Formula & Space group & observed & Theory & Static relative permittivity \\
\hline
Zn$_2$SiO$_4$-III & Pnma & Zn2SiO4 (R-3): static permittivity = 6.6 (polycrystal, millimetre-wave dielectric measurement) & r²SCAN & 6.4 \\
lithium rhodium fluoride LiRhF$_6$ & R$\bar{3}$ & - & r2SCAN and HSE06 & 6.1 \\
BaYMgNbO6 & P1 & - & r²SCAN & 20.5 \\
RbScC2O6 & R-3 & - & PBEsol & 8.5 \\